Calculated properties

r²SCAN predicts that Zn2HfO4 [C2/m] has a Zn phonon band center of 188 cm-1, a Hf phonon band center of 152 cm-1 and an O phonon band center of 444 cm-1.
LDA gives a two-dimensional (2D) nanosheet of Ge2Bi2Se5 (-0.5% in-plane biaxial strain) an E_vac − E_VBM of 5.58 eV.
HSE06 + SOC gives the In0.1875Al0.625Ga0.1875As/GaP0.1875As0.8125 interface on a (001) GaAs substrate an electron barrier from In0.1875Al0.625Ga0.1875As into GaP0.1875As0.8125 of -0.153 eV, a hole barrier from In0.1875Al0.625Ga0.1875As into GaP0.1875As0.8125 of -0.218 eV, a theoretical band gap E_g of In0.1875Al0.625Ga0.1875As of 1.83 eV and a theoretical band gap E_g of GaP0.1875As0.8125 of 1.46 eV.
MACE-MPA-0+D3(BJ) (machine-learned potential) gives Mg2Hg3ZnS6 [P3m1] (under 0.5 GPa pressure) an average volume per atom of 23.5 Å3/atom.
r²SCAN+rVV10 gives chalcopyrite MgSnAs2 [I-42d] (at 600 K) a lattice thermal conductivity κ_L in the a direction of 5.7 W m-1 K-1, a lattice contribution to the b-axis thermal conductivity of 5.7 W m-1 K-1 and a κ_ph ∥ c of 6.0 W m-1 K-1.
r²SCAN+rVV10 predicts that BaAgZnBi2 [I-4m2] has a Bi 6s PDOS per atom integrated over occupied states of 1.9, a bismuth 6s band centre (filled states only, Fermi level at zero) of -11.06 eV, a Bi 6p PDOS per atom integrated over occupied states of 4.3 and a bismuth 6p band centre (filled states only, Fermi level at zero) of -2.51 eV.
r²SCAN gives Ti6MoPd [I4/mmm] an absorptive part ε_2 of the interband dielectric function averaged from 800 to 2500 nm of 50.
r²SCAN+rVV10 gives InRuI6 [C2] an E_hull of 2 meV per atom, a cohesive energy (E_coh) of 2.63 eV atom⁻¹, a theoretical density of 5.60 g/cm3 and a SOC-corrected formation energy of -0.367 eV atom⁻¹.
r²SCAN gives HfRh4Al3 [R-3m] a ρλ product along the least favorable axis of 23.8 ×10⁻¹⁶ Ω m².
GGA-PBEsol gives AlTaO4 [P2/c] a frequency of the lowest Γ-point optical mode (negative values denote imaginary frequencies) of 119.8 cm-1, a mean κ_lat (T = 300 K) of 10.88 W m-1 K-1 and a directionally averaged lattice thermal conductivity at 300 K without isotope scattering of 10.89 W m-1 K-1. In the lab, AlTaO4 (C2/m) shows a thermal conductivity of 3.9 W/(m K) (polycrystal, 94.5% dense, 298 K, laser flash with DSC heat capacity).
r²SCAN predicts that Y5Pd4Ag [P4/mmm] has a minimum yttrium–palladium bond distance d_min of 3.01 Å and a minimum yttrium–silver bond distance d_min of 3.13 Å.
r²SCAN+rVV10 predicts that TiTeS [P3m1] has a formation energy per atom of -1.19 eV atom⁻¹.
r²SCAN+U gives MgTiTeO6 [P42nm] (temperature: 300) a lattice thermal conductivity along the most conductive direction at 300 K (BTE, r2SCAN+U) of 14.48 W m-1 K-1, an average κ_L at 300 K without isotope scattering (r2SCAN+U, phonon BTE) of 14.64 W m-1 K-1, a Γ_4ph/Γ_total of heat-carrying phonons at 300 K (r2SCAN+U, BTE) of 2.7 %, a phonon mean free path at 50% cumulative lattice thermal conductivity at 300 K (BTE, r2SCAN+U) of 69.2 nm, a lattice thermal conductivity along the a axis at 300 K from the Boltzmann transport equation with r2SCAN+U of 14.48 W m-1 K-1 and a b-axis lattice thermal conductivity κ_l at T = 300 K from Boltzmann transport theory at the r²SCAN+U level of 14.48 W m-1 K-1.
r²SCAN predicts that the (010) surface of scandium(III) telluride (Sc2Te3) [C2/c] (12.2 Å slab) has a specific surface energy of 0.33 J/m2.
r²SCAN+rVV10 shifted to the HSE06 gap predicts that CH7N9 [P21/c] has a photon energy hν at the 1 per micron onset of direct absorption of 6.33 eV, a theoretical offset of the absorption onset above the band gap of 0.10 eV, a photon energy hν at the 10 per micron onset of direct absorption of 6.95 eV, a direct optical absorption coefficient α at λ = 589 nm of 0.00 per μm and an ideal solar cell efficiency for a 0.5 μm thick absorber with direct absorption only of 0.0 %.
r²SCAN+U gives NdCu3Ru4O12 [Im-3] a formation energy per atom of -1.44 eV atom⁻¹.
HSE gives the Ga3N2P (110) surface [Cmc21] (10.2 Å slab) an E_vac − E_VBM of 6.29 eV.
r²SCAN gives zinc oxide (ZnO) a theoretical density of 5.72 g/cm3, an energy relative to competing phases of -971 meV per atom and a cohesive energy (E_coh) of 3.79 eV atom⁻¹. As measured, it has a density of 5.6 g/cm³ (zincite) and a cohesive energy of 3.8 eV per atom (heat of atomization, solid oxide).
r²SCAN gives the Tb2ZrSe5 (103) surface [Pnma] a specific surface energy of 0.64 J/m2.
r²SCAN predicts that Pt2Au [P-3m1] has a 5d-projected local density of states at the Fermi level per eV per platinum atom of 1.51 and a 5d-projected local density of states at the Fermi level per eV per gold atom of 0.28.
rVV10 gives Mn4Al2InGa [P4/mmm] ((1+1) SL) a formation energy per atom of -0.04 eV atom⁻¹.
r²SCAN gives Sr5Si2N6 [C2/c] an E_hull of 0.0 meV per atom, a cohesive energy (E_coh) of 4.82 eV atom⁻¹ and a theoretical density of 4.45 g/cm3.
r²SCAN gives a neutral zinc monovacancy (VZn) in BaLa2ZnS5 [I4/mcm] (Zn-rich growth conditions) a ΔM_net of 0.0 μ_B.
r²SCAN with HSE06 band edges gives a native nitrogen interstitial (N_i) in ordered Ga0.5Al0.5N [P3m1] (optimal growth conditions for forming the defect) a midgap formation energy of 5.58 eV.
r²SCAN predicts that HgCrO4 [Cmcm] has an electron effective mass along c of 0.86 m_0, an electron effective mass along the b axis of 1.7 m_0 and an electron effective mass along the a axis of 7.1 m_0.
r²SCAN0 predicts that 1T-tin disulfide (using the r2SCAN-rVV10 relaxed structure) has a theoretical direct band gap of 3.64 eV. In the lab, it shows a smallest direct gap of 2.88 eV (CdI2 type (C6), direct transition, optical absorption).
r²SCAN gives MnRuCoAl [F-43m] a bulk modulus B_0 of 201 GPa.
r²SCAN+rVV10 gives CaLa2As2 [P4/mbm] a La 5d PDOS per atom integrated over occupied states of 2.2, a La 4f PDOS per atom integrated over occupied states of 0.2, a lanthanum 4f band centre (filled states only, Fermi level at zero) of -1.87 eV, an As 4s PDOS per atom integrated over occupied states of 1.5, an arsenic 4s band centre (filled states only, Fermi level at zero) of -10.56 eV and an As 4p PDOS per atom integrated over occupied states of 4.0.
rVV10 predicts that C23H12F3NO6Se4 [P-1] (remark: doubtful) has an electron band mass of 5.51 m_0.
r²SCAN predicts that BaCu(SeO3)2 [P21/c] has a minimum selenium–oxygen bond distance d_min of 1.67 Å, a minimum copper–oxygen bond distance d_min of 1.93 Å and a minimum barium–oxygen bond distance d_min of 2.79 Å.
r²SCAN with HSE06's shift gives a-Ge31S36Te33 (remark: a learned potential made the glass) a real part of the refractive index at 1550 nm of 3.078.
r²SCAN gives Sr2Ag2TeSeF2 [P4mm] a phonon free energy at 50 K of 24 meV per atom, a phonon free energy at 100 K of 18 meV per atom, a phonon free energy at 200 K of -7 meV per atom, a phonon free energy at 298 K of -44 meV per atom, a phonon free energy at 600 K of -199 meV per atom and a phonon free energy at 1000 K of -465 meV per atom.